Calculated properties

Crystal & Space group & System & Functional & Remark & Result & experiment \\
\hline
Pd$_2$AgSn$_2$ & P$\bar{3}$m1 & - & PET-OMat-S (machine-learned potential) & without LO-TO splitting & highest phonon wavenumber at q = 0 (without LO–TO splitting) 176 cm⁻¹ & - \\
ScRhGa & Pnma & - & r²SCAN & - & EFG V$_{zz}$ (Sc) -1.93 ×10²¹ V/m²; EFG asymmetry parameter η at the Sc site 0.52; Sc NQCC (absolute value) 10.3 MHz; frequency of the uppermost Sc NQR line 2.14 MHz; EFG V$_{zz}$ (Rh) 3.60 ×10²¹ V/m²; EFG asymmetry parameter η at the Rh site 0.50 & - \\
Pr2RuZn4 & P4/nmm & - & r²SCAN & - & intermediate-to-maximum principal plasma frequency ratio 0.97; solar absorptance α$_s$ (flat surface) 44 %; visible light transmission (VLT) at 10 nm film thickness 17 %; −Re(ε)/Im(ε) at a wavelength of 633 nm 0.00; reflectivity at 633 nm 58 %; polarization contrast in reflectance at 633 nm 1 points & - \\
Zn$_6$InGa$_8$ & R$\bar{3}$ & - & r²SCAN & - & average Zn Bader charge 0.05 e; average In Bader charge 0.31 e; average Ga Bader charge -0.07 e & - \\
a-Si$_{17.7}$Zr$_7$La$_{4.7}$P$_4$O$_{66.6}$ & - & - & r2SCAN+rVV10 & a learned potential made the glass; this method failed its lab check; its conductivities tend to be low & Allen–Feldman κ at 600 K 0.780 W/mK & - \\
In$_5$Ga$_2$As$_3$Bi$_4$ & R3m & - & PBEsol & - & lowest Γ-point phonon frequency excluding acoustic modes (imaginary reported as negative) 16.25 cm⁻¹ & - \\
Sc$_2$IrCuGa$_4$ & Amm2 & - & r²SCAN & - & Fermi-level DOS projected onto Sc 3d orbitals (per eV per Sc atom) 0.63; Fermi-level DOS projected onto Ir 5d orbitals (per eV per Ir atom) 0.33; Fermi-level DOS projected onto Cu 3d orbitals (per eV per Cu atom) 0.079; Fermi-level DOS projected onto Ga 4s orbitals (per eV per Ga atom) 0.023; Fermi-level DOS projected onto Ga 4p orbitals (per eV per Ga atom) 0.22 & - \\
SrAg$_2$PdF$_6$ & P2$_1$/c & - & r²SCAN & - & EFG V$_{zz}$ (Ag) -8.68 ×10²¹ V/m²; EFG asymmetry parameter η at the Ag site 0.29; EFG V$_{zz}$ (Sr) -5.50 ×10²¹ V/m²; EFG asymmetry parameter η at the Sr site 0.42; Sr NQCC (absolute value) 40.6 MHz; frequency of the uppermost Sr NQR line 6.67 MHz & - \\
CaHfBr$_6$ & P$\bar{3}$1m & - & r2SCAN+rVV10 & - & average Ca Bader charge 1.56 e; average Hf Bader charge 2.32 e; average Br Bader charge -0.65 e & - \\
Sc$_{1.25}$Gd$_{0.75}$O$_3$ & Ia$\bar{3}$ & random alloy & r²SCAN & - & mixing enthalpy 43.1 meV atom⁻¹; regular-solution coefficient of the mixing energy 0.460 eV per shared site; mass per unit volume 5.56 g cm⁻³; volume expansion relative to Vegard's rule 0.1 % & - \\
BaB$_4$O$_6$F$_2$ & Cc & - & r²SCAN & - & hole effective mass along the b axis 15 mₑ; hole mass 21° off the bc-plane normal 21 mₑ & - \\
TaMnPt2 & P4/mmm & - & r²SCAN & - & imaginary part of the interband dielectric function at 3 eV 22; imaginary part of the interband dielectric function at 5 eV 9.5 & - \\
HfTa3C4 & Pm-3m & - & r²SCAN & - & heat of formation -0.80 eV per atom & - \\
L10 TiGa & - & - & r²SCAN & - & D(E$_F$) 0.61 per eV per atom & - \\
PtGe$_3$P$_2$ & P1 & - & r²SCAN & - & density of states effective mass for electrons 0.32 mₑ; 300 K effective density of conduction-band states N$_C$ 4.6e+18 per cm³; energy difference between the first and second conduction bands 0.96 eV; m$_h$* 0.30 mₑ; hole density-of-states effective mass 0.61 mₑ; VB effective density of states at 300 K 1.2e+19 per cm³ & - \\
Bi$_2$O$_2$(TeO$_3$) & Aem2 & interstitial H atom ($\mathrm{H_{i}}$), optimal growth conditions for forming the defect & r2SCAN+rVV10 with HSE06 band edges & - & energy of defect formation with the Fermi level at the gap centre -0.18 eV & - \\
Ra$_2$CeIrO$_6$ & Fm$\bar{3}$m & - & r²SCAN & - & D(E$_F$) 0.41 per eV per atom & - \\
ScZr$_3$Rh$_4$ & Pmmm & - & r²SCAN & - & unscreened free-electron (Drude) plasma energy 5.79 eV; lowest unscreened intraband plasma energy over electric-field directions 5.08 eV; ħω of the lowest plasmon 11.36 eV; −Re(ε)/Im(ε) at a wavelength of 633 nm 0.25; solar-weighted absorptance of an optically thick sample 41 %; daylight transmittance of a 10 nm film 43 % & - \\
ordered Zr$_{0.25}$Ti$_{0.75}$Sb$_{0.5}$P$_{0.5}$ & P3m1 & - & r²SCAN & - & nearest-neighbour Ti–P distance 2.46 Å; nearest-neighbour Zr–P distance 2.58 Å; nearest-neighbour Ti–Sb distance 2.81 Å & - \\
Sc2ZrAu4Zn2 & Amm2 & - & r²SCAN & - & unscreened plasma frequency 3.04 eV; Fermi velocity v$_F$ (rms) 3.32 ×10⁵ m/s; product of electrical resistivity ρ and carrier mean free path λ 19.4 ×10⁻¹⁶ Ω m²; smallest principal plasma frequency 2.08 eV; Drude plasma energy (maximum over directions) 4.25 eV; ρλ product along the best axis 10.1 ×10⁻¹⁶ Ω m² & - \\
cubic cadmium telluride & - & vacancy–As defect pair ($\mathrm{V_{Cd}}$–$\mathrm{As_{Te}}$) & r²SCAN & the host may rearrange around As_Te–v_Cd(0); the host may rearrange around As_Te–v_Cd(-1); As_Te–v_Cd can rearrange into a lower defect & metastable (0/-) thermodynamic transition level above the valence band edge 0.29 eV & - \\
SmCuIn & P$\bar{6}$2m & - & r²SCAN & - & occupation n_5d per Sm atom 2.3; DOS-weighted average of E − E$_F$ over occupied Sm 5d states -2.02 eV; occupation n_3d per Cu atom 9.7; DOS-weighted average of E − E$_F$ over occupied Cu 3d states -3.22 eV; occupation n_5s per In atom 1.2; DOS-weighted average of E − E$_F$ over occupied In 5s states -5.77 eV & - \\
RhPSe & P213 & at 300 K & r²SCAN & - & cutoff frequency for 50% of the phonon heat transport in 100 nm grains 110 cm⁻¹; cutoff frequency for 90% of the phonon heat transport in 100 nm grains 174 cm⁻¹ & - \\
V$_7$Mn$_6$Fe$_2$ & P2/m & (11$\bar{1}$) face & r²SCAN & - & surface energy 2.26 J m⁻² & - \\
C$_5$H$_{12}$O$_4$ & I$\bar{4}$ & - & r2SCAN+rVV10 & - & effective mass of electrons in the (001) plane 0.62 mₑ; effective electron mass in the c direction 2.8 mₑ & - \\
Rb$_3$K$_3$SrI$_8$ & R$\bar{3}$m & - & r2SCAN+rVV10 & - & vibrational contribution to the free energy at 50 K 11 meV atom⁻¹; vibrational contribution to the free energy at 100 K -1 meV atom⁻¹; vibrational contribution to the free energy at 200 K -39 meV atom⁻¹; vibrational contribution to the free energy at 298 K -90 meV atom⁻¹; vibrational contribution to the free energy at 600 K -290 meV atom⁻¹; vibrational contribution to the free energy at 1000 K -616 meV atom⁻¹ & - \\
ordered Pt$_3$In$_{0.75}$Al$_{0.25}$ & P4/mmm & - & r²SCAN & - & heat of formation -0.50 eV per atom & - \\
Mn$_2$FeGaO$_6$ & P1 & - & r2SCAN+U & - & opposite-spin valence band edge below the VBM 1.31 eV; onset of opposite-spin states above the bottom of the conduction band 2.38 eV & - \\
Ag$_2$MoTe$_4$O$_{12}$ & C2/c & - & r²SCAN & - & volume per atom 14.9 Å3/atom & volume = 14.84 Å³/atom (293 K, diffraction) \\
C$_6$H$_{18}$Cl$_2$N$_2$O$_2$ & P$\bar{1}$ & - & r2SCAN+SOC & - & valence-band spin splitting Δ$_v$ 0.00 meV; VB spin-splitting coefficient α 0.00 eV Å; conduction band spin-splitting energy 0.00 meV; k-linear conduction-band spin-splitting coefficient 0.00 eV Å & - \\
KLaO$_2$ & R$\bar{3}$m & - & r²SCAN & - & occupation n_2p per O atom 4.9; centroid of the occupied O 2p PDOS (E$_{VBM}$ = 0) -0.83 eV & - \\
Cr$_4$Mn & I4/m & - & r²SCAN & - & Fermi-level DOS projected onto Cr 3d orbitals (per eV per Cr atom) 0.44; Fermi-level DOS projected onto Mn 3d orbitals (per eV per Mn atom) 0.54 & - \\